r2SCAN shifted to the HSE06 gap gives As1 Na1 O5 Pu1 in C2/c, no. 15 a static index of refraction (electronic only) of 1.83, an ε_inf of 3.35, an index of refraction n for 589 nm light of 1.89, a Δn(λ → ∞) of 0.293, a birefringence value (Δn) at λ = 589 nm of 0.384 and an Abbe no. of 15.
r2SCAN shifted to the HSE06 gap predicts that N5 Nd1 Pr4 in I4, no. 79 has a static index of refraction (electronic only) of 3.46, an ε_inf of 12.0, an index of refraction n for 589 nm light of 2.92, a Δn(λ → ∞) of 0.538, a birefringence value (Δn) at λ = 589 nm of 0.242 and a direct optical absorption onset E_onset at 1 μm⁻¹ of 0.66 eV.
r2SCAN+rVV10 shifted to the HSE06 gap predicts that K2 S4 Tb1 Tm1 in P2/m, no. 10 has a static index of refraction (electronic only) of 2.16, an ε_inf of 4.67, an index of refraction n for 589 nm light of 2.26, a Δn(λ → ∞) of 0.102, a birefringence value (Δn) at λ = 589 nm of 0.129 and an Abbe no. of 16.
r2SCAN+rVV10 shifted to the HSE06 gap predicts that C19H38O7 in P1, no. 1 has a static index of refraction (electronic only) of 1.61, an ε_inf of 2.59, an index of refraction n for 589 nm light of 1.62, a Δn(λ → ∞) of 0.010, a birefringence value (Δn) at λ = 589 nm of 0.010 and an Abbe no. of 73.
r2SCAN+rVV10 shifted to the HSE06 gap gives Cs2RbAlCl6 in Fm-3m a static index of refraction (electronic only) of 1.65, an ε_inf of 2.74, an index of refraction n for 589 nm light of 1.67, an Abbe no. of 50, a direct optical absorption onset E_onset at 1 μm⁻¹ of 6.67 eV and a calculated absorption onset energy minus bandgap of 0.45 eV.
r2SCAN shifted to the HSE06 gap gives Na2Ca3Al2F14 in I213 a static index of refraction (electronic only) of 1.39, an ε_inf of 1.94, an index of refraction n for 589 nm light of 1.40, an Abbe no. of 120, a direct optical absorption onset E_onset at 1 μm⁻¹ of 9.68 eV and a calculated absorption onset energy minus bandgap of 0.08 eV.
r2SCAN+rVV10 shifted to the HSE06 gap predicts that 4H-SnS2 has a static index of refraction (electronic only) of 2.63, an ε_inf of 6.94, an index of refraction n for 589 nm light of 2.83, a Δn(λ → ∞) of 0.122, a birefringence value (Δn) at λ = 589 nm of 0.107 and a direct optical absorption onset E_onset at 1 μm⁻¹ of 2.73 eV. When SnS2 (CdI2 type, P-3m1) is measured, the size of the birefringence is 0.69 (single crystal, at 690 nm). When SnS2 (P-3m1) is measured, the refractive index is 2.85 (in the basal plane) and the electronic permittivity is 5.7 (along c).
r2SCAN shifted to the HSE06 gap predicts that NaTiF5 in C2/c has a static index of refraction (electronic only) of 1.49, an ε_inf of 2.21, an index of refraction n for 589 nm light of 1.50, a Δn(λ → ∞) of 0.112, a birefringence value (Δn) at λ = 589 nm of 0.121 and an Abbe no. of 45.
r2SCAN shifted to the HSE06 gap predicts that Ba3 La2 Mo1 O9 in P-3m1, no. 164 has a static index of refraction (electronic only) of 2.09, an ε_inf of 4.35, an index of refraction n for 589 nm light of 2.15, a Δn(λ → ∞) of 0.017, a birefringence value (Δn) at λ = 589 nm of 0.017 and an Abbe no. of 21.
r2SCAN+rVV10 shifted to the HSE06 gap gives C10H16O5 in P21 a static index of refraction (electronic only) of 1.62, an ε_inf of 2.64, an index of refraction n for 589 nm light of 1.64, a Δn(λ → ∞) of 0.054, a birefringence value (Δn) at λ = 589 nm of 0.059 and an Abbe no. of 53.
r2SCAN+rVV10 shifted to the HSE06 gap predicts that C11H12Cl2N6O in P-1, no. 2 has a static index of refraction (electronic only) of 1.81, an ε_inf of 3.28, an index of refraction n for 589 nm light of 1.86, a Δn(λ → ∞) of 0.332, a birefringence value (Δn) at λ = 589 nm of 0.383 and an Abbe no. of 20.
r2SCAN+U shifted to the HSE06 gap gives Fe1 O6 V2 in C2/m, no. 12 a static index of refraction (electronic only) of 2.42, an ε_inf of 5.85, an index of refraction n for 589 nm light of 2.64, a Δn(λ → ∞) of 0.244, a birefringence value (Δn) at λ = 589 nm of 0.341 and a direct optical absorption onset E_onset at 1 μm⁻¹ of 2.17 eV.
r2SCAN shifted to the HSE06 gap predicts that BaCa6O(AsO4)4 in R-3m has a static index of refraction (electronic only) of 1.75, an ε_inf of 3.06, an index of refraction n for 589 nm light of 1.77, a Δn(λ → ∞) of 0.013, a birefringence value (Δn) at λ = 589 nm of 0.013 and an Abbe no. of 48.
r2SCAN+U shifted to the HSE06 gap predicts that GdCo2CmO6 in Pmc2_1, no. 26 has a static index of refraction (electronic only) of 2.42, an ε_inf of 5.86, an index of refraction n for 589 nm light of 2.56, a Δn(λ → ∞) of 0.023, a birefringence value (Δn) at λ = 589 nm of 0.034 and a direct optical absorption onset E_onset at 1 μm⁻¹ of 2.89 eV.
r2SCAN+rVV10 shifted to the HSE06 gap predicts that ordered Na2Se0.8S0.2 in I4/m, no. 87 has a static index of refraction (electronic only) of 1.90, an ε_inf of 3.60, an index of refraction n for 589 nm light of 1.99, a Δn(λ → ∞) of 0.000, a birefringence value (Δn) at λ = 589 nm of 0.000 and an Abbe no. of 12.
r2SCAN+rVV10 shifted to the HSE06 gap predicts that ordered Cs0.8Rb0.2Cl in I4/mmm, no. 139 has a static index of refraction (electronic only) of 1.57, an ε_inf of 2.47, an index of refraction n for 589 nm light of 1.59, a Δn(λ → ∞) of 0.000, a birefringence value (Δn) at λ = 589 nm of 0.000 and an Abbe no. of 49.
r2SCAN shifted to the HSE06 gap gives Gd2 Hf1 O5 in Pnma, no. 62 a static index of refraction (electronic only) of 1.96, an ε_inf of 3.86, an index of refraction n for 589 nm light of 2.00, a Δn(λ → ∞) of 0.001, a birefringence value (Δn) at λ = 589 nm of 0.001 and an Abbe no. of 44.
r2SCAN shifted to the HSE06 gap gives CaCrIrO6 in P-31c a static index of refraction (electronic only) of 3.43, an ε_inf of 11.8, an index of refraction n for 589 nm light of 2.17, a Δn(λ → ∞) of 2.077, a birefringence value (Δn) at λ = 589 nm of 0.990 and a direct optical absorption onset E_onset at 1 μm⁻¹ of 1.32 eV.
r2SCAN shifted to the HSE06 gap gives Bi2 Ge1 O5 in C2/c, no. 15 a static index of refraction (electronic only) of 2.15, an ε_inf of 4.61, an index of refraction n for 589 nm light of 2.22, a Δn(λ → ∞) of 0.034, a birefringence value (Δn) at λ = 589 nm of 0.044 and an Abbe no. of 21.
r2SCAN shifted to the HSE06 gap + spin-orbit coupling predicts that Bi2 Hf2 Pd1 Ru1 in I-42d, no. 122 has a static index of refraction (electronic only) of 4.41, an ε_inf of 19.4, an index of refraction n for 589 nm light of 5.21, a Δn(λ → ∞) of 0.031, a birefringence value (Δn) at λ = 589 nm of 0.054 and a direct optical absorption onset E_onset at 1 μm⁻¹ of 0.68 eV.
r2SCAN+rVV10 shifted to the HSE06 gap gives C11H7ClO3 in P-1 a static index of refraction (electronic only) of 1.89, an ε_inf of 3.56, an index of refraction n for 589 nm light of 1.99, a Δn(λ → ∞) of 0.656, a birefringence value (Δn) at λ = 589 nm of 0.829 and an Abbe no. of 8.9.
r2SCAN+rVV10 shifted to the HSE06 gap gives As2 Ba2 Zn1 in Ibam, no. 72 a static index of refraction (electronic only) of 3.03, an ε_inf of 9.16, an index of refraction n for 589 nm light of 3.72, a Δn(λ → ∞) of 0.215, a birefringence value (Δn) at λ = 589 nm of 0.323 and a direct optical absorption onset E_onset at 1 μm⁻¹ of 1.40 eV.
r2SCAN+rVV10 shifted to the HSE06 gap predicts that Cl8 H2 K1 V1 in P-1, no. 2 has a static index of refraction (electronic only) of 2.13, an ε_inf of 4.54, an index of refraction n for 589 nm light of 2.83, a Δn(λ → ∞) of 0.135, a birefringence value (Δn) at λ = 589 nm of 0.861 and a direct optical absorption onset E_onset at 1 μm⁻¹ of 1.94 eV.
r2SCAN shifted to the HSE06 gap predicts that Li2 O4 Pb1 Rb2 in C2/m, no. 12 has a static index of refraction (electronic only) of 1.92, an ε_inf of 3.69, an index of refraction n for 589 nm light of 1.99, a Δn(λ → ∞) of 0.092, a birefringence value (Δn) at λ = 589 nm of 0.107 and an Abbe no. of 16.
r2SCAN+rVV10 shifted to the HSE06 gap predicts that Hg3(SO4)2(OH)2·H2O in C2/c, no. 15 has a static index of refraction (electronic only) of 1.81, an ε_inf of 3.27, an index of refraction n for 589 nm light of 1.84, a Δn(λ → ∞) of 0.102, a birefringence value (Δn) at λ = 589 nm of 0.113 and an Abbe no. of 42.
r2SCAN+rVV10 shifted to the HSE06 gap gives Br2 S7 Te1 in Pnma, no. 62 a static index of refraction (electronic only) of 2.43, an ε_inf of 5.91, an index of refraction n for 589 nm light of 2.65, a Δn(λ → ∞) of 0.339, a birefringence value (Δn) at λ = 589 nm of 0.430 and an Abbe no. of 7.3.
r2SCAN+rVV10 shifted to the HSE06 gap predicts that Cs1 I6 Pa1 in R-3m, no. 166 has a static index of refraction (electronic only) of 2.09, an ε_inf of 4.35, an index of refraction n for 589 nm light of 2.26, a Δn(λ → ∞) of 0.008, a birefringence value (Δn) at λ = 589 nm of 0.015 and a direct optical absorption onset E_onset at 1 μm⁻¹ of 2.41 eV.
r2SCAN+rVV10 shifted to the HSE06 gap predicts that C3H5NO2SZn in P2_12_12_1, no. 19 has a static index of refraction (electronic only) of 1.81, an ε_inf of 3.28, an index of refraction n for 589 nm light of 1.84, a Δn(λ → ∞) of 0.053, a birefringence value (Δn) at λ = 589 nm of 0.056 and an Abbe no. of 43.
r2SCAN shifted to the HSE06 gap gives Ca1 La1 O6 Pu1 in P-31c, no. 163 a static index of refraction (electronic only) of 2.15, an ε_inf of 4.62, an index of refraction n for 589 nm light of 2.26, a Δn(λ → ∞) of 0.083, a birefringence value (Δn) at λ = 589 nm of 0.090 and an Abbe no. of 13.
r2SCAN+rVV10 shifted to the HSE06 gap predicts that H10 N3 O2 P1 S1 in P-1, no. 2 has a static index of refraction (electronic only) of 1.66, an ε_inf of 2.75, an index of refraction n for 589 nm light of 1.68, a Δn(λ → ∞) of 0.083, a birefringence value (Δn) at λ = 589 nm of 0.092 and an Abbe no. of 44.
r2SCAN shifted to the HSE06 gap gives CsAg2AsO4 in I-42m a static index of refraction (electronic only) of 1.89, an ε_inf of 3.58, an index of refraction n for 589 nm light of 1.94, a Δn(λ → ∞) of 0.031, a birefringence value (Δn) at λ = 589 nm of 0.035 and a direct optical absorption onset E_onset at 1 μm⁻¹ of 3.21 eV.
r2SCAN+rVV10 shifted to the HSE06 gap gives C14H14CoO7 in C2/c a static index of refraction (electronic only) of 1.73, an ε_inf of 2.99, an index of refraction n for 589 nm light of 1.76, a Δn(λ → ∞) of 0.386, a birefringence value (Δn) at λ = 589 nm of 0.430 and an Abbe no. of 30.